Measured properties

## NdCoO3 (Pnma, 20 atoms per cell, 295 K, powder XRD)
Measured results
cell volume V: 215.2 Å³, or 10.76 Å³ per atom

## Rb2SnCl6 (Fm-3m, Z = 4, powder X-ray diffraction)
Measured results
cell volume V: 1043 Å³, or 28.96 Å³ per atom

## Li2BeH4 (P21/c, Z = 8, 293 K, diffraction)
Measured results
cell volume V: 490.5 Å³, or 8.76 Å³ per atom

## SmMo6Se8 (rhombohedral, R-3, 45 atoms per cell, hexagonal axes)
Measured results
cell volume V: 914.1 Å³, or 20.31 Å³ per atom